Calculations on FeTlCs₂F₆ [Fm3̄m, #225] with DFT-r2SCAN yield a density ρ of 5.43 g/cc, an energy relative to competing phases of -17 meV/atom and a cohesive energy of the solid of 4.05 eV per atom.
Calculations on CuLaSe₂ [P3m1, #156] with DFT-r2SCAN yield a volume of 25.6 Å³/atom. In the lab, CuLaSe2 (P21/c) shows a volume of 23.06 Å³/atom (diffraction).